First-principles data

Calculations on orthorhombic GdScS3 (space group Pnma) with HSE06 yield a computed Eg of 2.8 eV. Experimentally, GdScS3 (Pnma) has a band gap of 2.1 eV (optical band gap). Calculations on a (10-11) slab of rhombohedral (As2)(S6)2(As4O6)2 (space group R-3m) with r2SCAN+rVV10 yield a surface energy of 0.1 J m-2. Calculations on rhombohedral LaZrP2 (space group R-3m) with SG4 yield an E_form of -1.5 eV per atom. With r2SCAN, we obtain for hexagonal NbVIr6 (space group P-6m2) an unscreened plasma energy of the conduction electrons of 4.96 eV, a lowest unscreened intraband plasma energy over electric-field directions of 4.58 eV, an absorptance averaged over the solar spectrum in the opaque limit of 38 %, a daylight transmission at 10 nm thickness of 9 %, a hyperbolic spectral bandwidth Δ(ħω) of 0.00 eV and an average interband dielectric loss factor ε″ over the 800–2500 nm band of 33. With PBEsol, we obtain for trigonal Al2PAs (space group P3m1) (at 0.5 GPa) a computed Eg of 1.6 eV. With HSE06, we obtain for neutral antisite B on the As sublattice (B(As)) in tetragonal Ga2AlBAs4 (space group P-42m) (periodic cell with 64 atoms) a computed widest gap in the density of states around EF of 0.971 eV and a computed HOMO-LUMO gap of 0.000 eV. Calculations on AlPO2Se2 (space group P1) with r2SCAN yield an E_form of -1.5 eV per atom. Calculations on antisite vanadium on the Ga sublattice in orthorhombic GaVO4 (space group Cmcm) (under the most favorable growth conditions for the defect) with r2SCAN with HSE06 band edges yield a defect formation energy at the valence band maximum (q = +2) of -3.35 eV, a defect formation energy at the valence band maximum (q = +1) of -2.14 eV and a defect formation energy at the valence band maximum (q = -1) of 4.01 eV. With HSE06, we obtain for a (11-20) slab of trigonal Mg2SeTe (space group P3m1) (8.8 Å thick film) a computed minimum direct energy gap of 3.414 eV. With r2SCAN, we obtain for diffusion of Al-site Ta via Al vacancies in Al an E_mig for 3D diffusion of 2.27 eV, an energy of the highest saddle point for an impurity jump of 2.27 eV, an activation energy of diffusion of 2.92 eV, a vacancy formation energy of 0.79 eV and a solute–vacancy pair binding energy (negative = repulsive) of 0.14 eV. With r2SCAN+rVV10, we obtain for cubic NbN(100) grown on orthorhombic BeO2H2(001) a shortest interatomic distance across the interface of 2.01 Å and a dipole potential step across the interface of 0.353 eV. With r2SCAN + SOC, we obtain for positive charge carriers (holes) in orthorhombic SnS (space group Cmcm) (remark: The undoped crystal's own electrons and holes change the coefficient by 10 μV/K or more up to 10¹⁹ per cm³ at 900 K, and the second set's often at heavier doping and lower temperature too. Those values hang on the gap, and on giving electrons and holes the same relaxation time. r2SCAN usually makes a gap too narrow. HSE06 gives these bands a gap of 1.31 eV) a 600 K Seebeck coefficient when doped to 1e+18 carriers per cubic centimeter of 668 μV/K, a 600 K Seebeck coefficient when doped to 1e+19 carriers per cubic centimeter of 471 μV/K, a 600 K Seebeck coefficient when doped to 1e+20 carriers per cubic centimeter of 273 μV/K and a 600 K Seebeck coefficient when doped to 1e+21 carriers per cubic centimeter of 91 μV/K. With r2SCAN+rVV10, we obtain for triclinic C8H10N4O5 (space group P-1) a nearest-neighbour H–N distance of 1.01 Å, a nearest-neighbour C–H distance of 1.08 Å, a nearest-neighbour C–O distance of 1.23 Å, a nearest-neighbour O–N distance of 1.25 Å, a nearest-neighbour C–N distance of 1.33 Å and a closest C–C contact distance of 1.38 Å. Calculations on orthorhombic Ti4ZnBi (space group Cmmm) with r2SCAN yield a stiffness coefficient c11 of 175 GPa, a stiffness coefficient c12 of 63.4 GPa, a stiffness coefficient c13 of 58.2 GPa, a stiffness coefficient c22 of 142 GPa, a stiffness coefficient c23 of 95.8 GPa and a stiffness coefficient c33 of 204 GPa. With r2SCAN, we obtain for monoclinic Pt4CuGa (space group C2/m) a plasma frequency of 6.32 eV, an rms Fermi velocity ⟨v_F²⟩^(1/2) of 7.13 ×10⁵ m/s, an interconnect figure of merit ρλ of 9.09 ×10⁻¹⁶ Ω m², an ωp,min of 5.54 eV, an ωp,max of 7.37 eV and a product of bulk resistivity and mean free path (ρ0λ) along the optimal axis of 6.52 ×10⁻¹⁶ Ω m². With r2SCAN, we obtain for orthorhombic BaSmCuS3 (space group Cmcm) (remark: 4f levels left out) a ΔE_hull of 0.0 meV atom⁻¹ and a calculated density of 5.18 g/cm^3.